Simulation summary

## CaZn2Ti2O7 (Imm2)
DFT (r2SCAN) results
ΔE_hull: 58 meV/atom
cohesive energy per atom: 5.62 eV/atom
calculated density: 4.45 g/cc

## NiAs-type MgSe (P63/mmc)
r2SCAN shifted to the HSE06 gap results
refractive index n (λ → ∞): 2.43
ε_inf: 5.92
index of refraction n for 589 nm light: 2.56
zero-frequency electronic birefringence Δn(0): 0.010
Δn(589 nm): 0.009
Abbe no.: 16
experiment: MgSe (phase not stated): refractive index = 2.44 (at 589 nm); MgSe (rock-salt, Fm-3m): electronic permittivity = 5.95

## PbCrO4 (P21/c)
HSE06+D3 results
remark: D3 may have made this false
B_0: 48 GPa
experiment: bulk modulus = 57 GPa (powder, 295 K, X-ray diffraction in a diamond cell)

## Hf3MoRu2, (110) slab, thickness ≈ 11 Å
DFT-PBEsol results
a-axis lattice constant: 4.550 Å
lattice constant b: 9.798 Å
mean nearest-neighbor separation: 2.733 Å
geometric thickness (center to center of the outermost atoms): 9.100 Å

## NaTbS2 (R-3m)
DFT (r2SCAN) results
effective mass of electrons: 0.54 mₑ

## MnTeS (F-43m)
DFT (r2SCAN) results
G-modulus: 18.0 GPa
elastic modulus: 46.3 GPa
lateral contraction ratio ν: 0.28
calculated density: 5.13 g/cc
K: 35.4 GPa
Ranganathan–Ostoja-Starzewski anisotropy index: 0.09

## Ga3BN4 (Cm)
DFT (r2SCAN) results
upper-bound estimate of the polarization reversal barrier E_b: 879 meV/atom
ideal polarisation reversal field (upper limit): 273 MV/cm
energy of the nonpolar reference structure relative to the polar phase: 371 meV/atom

## C2/c Cu6Sn5(110) on P63/mmc Mg(10-11)
r2SCAN+rVV10 results
work of separation W_sep: 1.66 J m⁻²
shortest nearest-neighbor distance across the interface: 2.52 Å
contact potential difference: 0.521 eV

## L10 VIr (P4/mmm)
DFT (r2SCAN) results
maximum integrated spin magnetization within an atomic sphere: 0.67 μB

## amorphous Ge0.6B0.4O1.8/GaN interface
DFT (r2SCAN) results
remark: a learned potential made the glass
gate dielectric density: 2.904 g/cc
insulator ε_∞: 2.317

## MgZrN2 (I41/amd), (001) facet
the study of adsorption in HSE06 (starting from r2SCAN's structures) results
remark: at this coverage
adsorption energy E_ads of H at the HSE06 level: 0.17 eV

## orthorhombic Sr2Ta2O7(010) on a trigonal BaMg2Sb2(0001) substrate
r2SCAN+rVV10 results
work of separation W_sep: 0.94 J m⁻²
shortest nearest-neighbor distance across the interface: 2.03 Å
interface dipole barrier: -0.94 eV

## BaMg3Zn2 (P6/mmm)
DFT (r2SCAN) results
plasma frequency ω_p: 3.31 eV
√⟨v_F²⟩: 4.79 ×10⁵ m/s
λ × ρ_0: 23.8 ×10⁻¹⁶ Ω m²
minimum plasma energy ħω_p: 2.72 eV
maximum plasma frequency: 4.24 eV
ρλ along the most favorable axis: 15.2 ×10⁻¹⁶ Ω m²

## brookite TiO2 (Pbca)
DD-RSH-CAM results
computed E_g^dir − E_g (DD-RSH-CAM): 0.00 eV

## Ag5InF8 (C2/m)
DFT (r2SCAN) results
remark: has imaginary modes
ε_inf: 3.12
optical refractive index: 1.77
birefringence magnitude: 0.037
optical reflectivity at photon energies below E_g: 0.077
α_el: 21.6 Å³ per formula unit
ω_LO,max: 458 cm-1

## Li3P (P63/mmc)
r2SCAN+rVV10 results
magnetic moment: 0.0 μ_B/atom

## Tl2AgVCl6 (C2/m)
r2SCAN+U+rVV10 results
T_CW: -4.6 K

## Au12In3Sn (P4/mmm)
HSEsol results
volume per atom: 18 A^3/atom

## Bi2CoRuO8 (Cmmm)
r2SCAN+U results
Ru 4d electron count per atom (filled states): 5.7
Ru 4d-band center vs. VBM (occupied states): -3.88 eV
O 2p electron count per atom (filled states): 4.9
O 2p-band center vs. VBM (occupied states): -3.75 eV

## ZrTi2Nb (Pmma)
DFT (r2SCAN) results
4d-projected local density of states at the Fermi level per eV per zirconium atom: 0.78
3d-projected local density of states at the Fermi level per eV per titanium atom: 0.87
4d-projected local density of states at the Fermi level per eV per niobium atom: 0.70

## Ba4Mn3O7(BO3) (Amm2), temp. 300 K
r2SCAN+U results
phonon frequency below which 50% of the heat is carried for a grain size of 100 nm: 203 cm-1
phonon frequency below which 90% of the heat is carried for a grain size of 100 nm: 418 cm-1

## Sr2AlV11O22 (Amm2)
r2SCAN+U shifted to the HSE06 gap results
refractive index at 589 nm for light polarized along a: 2.22
index of refraction along b at a wavelength of 589 nm: 2.60
refractive index along the c axis at 589 nm: 1.76

## CsP7 (Pbcm)
r2SCAN+rVV10 results
minimum P–P interatomic distance: 2.14 Å
Cs–P nearest-neighbor distance: 3.60 Å

## α-Sr3(PO4)2 (R-3m), electrons
r2SCAN with spin–orbit coupling results
Seebeck coefficient (1e+18 cm⁻³ doping, 600 K): -581 uV/K
Seebeck coefficient (1e+19 cm⁻³ doping, 600 K): -388 uV/K
Seebeck coefficient (1e+20 cm⁻³ doping, 600 K): -227 uV/K
Seebeck coefficient (1e+21 cm⁻³ doping, 600 K): -103 uV/K